Computed values

orthorhombic TlMnCl₄ (Cccm, No. 66)
functional: DFT-HSE06
sizes of the largest moments within atomic spheres (Mn): 3.72 μB

fresnoite-type K₂V₃O₈
functional: DFT-HSE06
sizes of the largest moments within atomic spheres (V): 0.68 μB
lab value: ordered moment = 0.72 μB (single crystal, for V, 1.6 K, single-crystal neutron diffraction)

KCrF3 (C2/m)
functional: DFT-HSE06
sizes of the largest moments within atomic spheres (Cr): 3.12 μB
lab value: ordered moment = 3.34 μB (for Cr, at 10 K, by neutron diffraction, on a polycrystal)

monoclinic Li₃Fe₃O₈ (C2/m, No. 12)
functional: DFT-HSE06
sizes of the largest moments within atomic spheres (Fe): 3.31 μB
sizes of the largest moments within atomic spheres (O): 0.25 μB